{"formula": "CaCu2S2", "sg": "P-3m1, No. 164", "xc": "derived from r²SCAN and from AFQMC on cohesion (with the RPA's size correction)", "cohesive energy by AFQMC per volume [eV/Å³]": 0.2388}
{"formula": "Mg2GeI6", "sg": "P-31m, No. 162", "case": "calculated at 300 K", "xc": "r²SCAN+rVV10", "median free path (heat carriers) [nm]": 22, "median speed (heat carriers) [km/s]": 1.6, "median lifetime (heat carriers) [ps]": 11}
{"formula": "Ta3C", "sg": "R-3m, No. 166", "xc": "r2SCAN meta-GGA", "reflectance (450 nm) [%]": 50, "reflectance (550 nm) [%]": 48, "reflectance (633 nm) [%]": 51, "reflectance (650 nm) [%]": 52}
{"formula": "NbWCu2Al4", "sg": "C2", "xc": "r2SCAN meta-GGA", "density of states within about 0.4 eV of the Fermi level [states/eV per atom]": 0.558}
{"formula": "Ir2CdGa", "sg": "P4/mmm, No. 123", "xc": "r2SCAN meta-GGA", "energy of formation [eV per atom]": -0.18}
{"formula": "Co4B3", "sg": "C2/c", "case": "neutral Co vacancy (site 1 of 2), 42-atom cell", "xc": "r2SCAN meta-GGA", "mean outward shift of the defect site's first shell of neighbours [Å]": -0.035, "largest shift of a host atom [Å]": 0.112}
{"formula": "Cs3Pb2MgF9", "sg": "P-3m1, No. 164", "xc": "r²SCAN shifted to the HSE06 gap", "refractive index at long wavelengths": 1.65, "electronic permittivity": 2.74, "refractive index at 589 nm": 1.68, "birefringence at long wavelengths": 0.006, "birefringence at 589 nm": 0.007, "Abbe number": 40}
{"formula": "Ti4GaC2Se", "sg": "P-6m2, No. 187", "xc": "HSE06 hybrid DFT", "theoretical band gap [eV]": 0.00}
{"formula": "LaScAgZn", "sg": "F-43m, No. 216", "xc": "r2SCAN meta-GGA", "unscreened plasma energy of free electrons [eV]": 3.77, "lowest plasmon [eV]": 4.78, "width of clear window above plasmon [eV]": 0.00, "plasmonic quality −ε1/ε2 at 633 nm": 0.46, "sunlight absorbed by an opaque piece [%]": 43, "daylight through a 10 nm film [%]": 46}
{"formula": "C", "sg": "Fd-3m", "case": "on the r2SCAN structure", "measured": "smallest direct gap = 7.3 eV (ultraviolet reflectance with Kramers-Kronig analysis)", "xc": "mBJ", "theoretical least direct gap [eV]": 6.66}
{"formula": "Zr8O3N", "sg": "C2/m", "xc": "r2SCAN meta-GGA", "field gradient Vzz (N) [×10²¹ V/m²]": -0.50, "field gradient's asymmetry (N)": 0.07, "quadrupole coupling size (N) [MHz]": 0.247, "highest NQR line (N) [MHz]": 0.190}
{"formula": "lanthanum pentaphosphide (LaP5)", "sg": "P2_1/m, No. 11", "xc": "r2SCAN meta-GGA", "remark": "without LO-TO splitting", "top optical phonon [cm⁻¹]": 498}
{"formula": "CsSmO2", "sg": "R-3m, No. 166", "xc": "BEEF-vdW", "density of states within about 0.2 eV of the Fermi level [states/eV per atom]": 1.168, "mean Fermi velocity [10⁵ m/s]": 0.593, "spin polarisation near the Fermi level [%]": 100, "largest spin moment on one atom [μB]": 5.056}
{"formula": "CaCoTeO5", "sg": "C2/c, No. 15", "xc": "HSE06 hybrid DFT", "theoretical band gap [eV]": 2.74}
{"formula": "Sc4GeS3", "sg": "Cmmm, No. 65", "case": "spin-orbit: if heavy", "xc": "r2SCAN meta-GGA", "logarithmic mean energy of the phonons that couple in r2SCAN, with any correction for spin-orbit coupling [meV]": 23.1, "London penetration depth without defects in r2SCAN, with any correction for spin-orbit coupling [nm]": 50, "coherence length without defects in r2SCAN, with any correction for spin-orbit coupling [nm]": 4962, "product of λ and the phonons' mean square energy in r2SCAN, with any correction for spin-orbit coupling [meV²]": 226, "thermodynamic critical field at 0 K [mT]": 1}
{"formula": "CsRbCu2S2", "sg": "P2_1/m, No. 11", "xc": "r²SCAN+rVV10", "distance to the next valence band [eV]": 0.01}